{"compound": "eta-Ti3Cu3O", "method": "r2SCAN", "volume dependence of the magnetic moment, ∂ln m/∂ln V": 2.11, "bulk modulus of elasticity [GPa]": 168}
{"compound": "Mg14TiCu", "space_group": "P-6m2, no. 187", "method": "r2SCAN", "volume dependence of the magnetic moment, ∂ln m/∂ln V": 0.83, "bulk modulus of elasticity [GPa]": 44.6}
{"compound": "RbCaFe4As4", "space_group": "P4/mmm, no. 123", "method": "r2SCAN", "volume dependence of the magnetic moment, ∂ln m/∂ln V": 0.47, "bulk modulus of elasticity [GPa]": 45.7}
{"compound": "Nb2V3As2", "space_group": "C2/m, no. 12", "method": "r2SCAN", "volume dependence of the magnetic moment, ∂ln m/∂ln V": 12.1, "bulk modulus of elasticity [GPa]": 184}
{"compound": "NbCo2Zn", "space_group": "Fm-3m", "method": "r2SCAN", "volume dependence of the magnetic moment, ∂ln m/∂ln V": 1.70, "bulk modulus of elasticity [GPa]": 178}
{"compound": "elemental manganese (Mn)", "space_group": "Cmcm, no. 63", "method": "r2SCAN", "volume dependence of the magnetic moment, ∂ln m/∂ln V": 0.65, "bulk modulus of elasticity [GPa]": 70.7, "measured": "Mn (I-43m): bulk modulus 131 GPa (powder, X-ray diffraction in a diamond anvil cell to 42 GPa)"}
{"compound": "Ag3FeO4", "space_group": "I-42m, no. 121", "method": "r²SCAN+U", "volume dependence of the magnetic moment, ∂ln m/∂ln V": 0.40, "bulk modulus of elasticity [GPa]": 102}
{"compound": "Cr3RuRh2", "space_group": "P4/mmm, no. 123", "method": "r2SCAN", "volume dependence of the magnetic moment, ∂ln m/∂ln V": 1.37, "bulk modulus of elasticity [GPa]": 186}
{"compound": "CaFe4As3", "space_group": "Pnma", "method": "r2SCAN", "volume dependence of the magnetic moment, ∂ln m/∂ln V": 0.64, "bulk modulus of elasticity [GPa]": 73.1}
{"compound": "Y2MnGe2", "space_group": "C2/m", "method": "r2SCAN", "volume dependence of the magnetic moment, ∂ln m/∂ln V": 0.54, "bulk modulus of elasticity [GPa]": 82.5}
{"compound": "Ni3Pd2AuSe8", "space_group": "R3m, no. 160", "method": "r2SCAN", "volume dependence of the magnetic moment, ∂ln m/∂ln V": 5.14, "bulk modulus of elasticity [GPa]": 91.4}
{"compound": "Bi2CrSe4", "space_group": "C2/m, no. 12", "method": "r²SCAN+rVV10", "volume dependence of the magnetic moment, ∂ln m/∂ln V": 0.07, "bulk modulus of elasticity [GPa]": 38.7}
{"compound": "Fe4Al11", "space_group": "P-1, no. 2", "method": "r2SCAN", "volume dependence of the magnetic moment, ∂ln m/∂ln V": 1.76, "bulk modulus of elasticity [GPa]": 134}
{"compound": "Sr2Rh4SnBi3", "space_group": "P-4m2, no. 115", "method": "r2SCAN", "volume dependence of the magnetic moment, ∂ln m/∂ln V": 3.29, "bulk modulus of elasticity [GPa]": 88.5}
{"compound": "perovskite SrIrO3", "space_group": "Pnma, no. 62", "method": "r2SCAN", "volume dependence of the magnetic moment, ∂ln m/∂ln V": 0.24, "bulk modulus of elasticity [GPa]": 189, "measured": "bulk modulus 187.1 GPa"}
{"compound": "Sr2PtInO6", "space_group": "P2_1/c, no. 14", "method": "r2SCAN", "volume dependence of the magnetic moment, ∂ln m/∂ln V": 0.38, "bulk modulus of elasticity [GPa]": 155}
{"compound": "CrSiO2", "space_group": "P2/c", "method": "r²SCAN+U", "volume dependence of the magnetic moment, ∂ln m/∂ln V": 0.26, "bulk modulus of elasticity [GPa]": 148}
{"compound": "Mg6NiCoO8", "space_group": "P4/mmm", "method": "r²SCAN+U", "volume dependence of the magnetic moment, ∂ln m/∂ln V": 0.08, "bulk modulus of elasticity [GPa]": 175}
{"compound": "La2YCu", "space_group": "P4mm, no. 99", "method": "r2SCAN", "volume dependence of the magnetic moment, ∂ln m/∂ln V": 0.88, "bulk modulus of elasticity [GPa]": 39.1}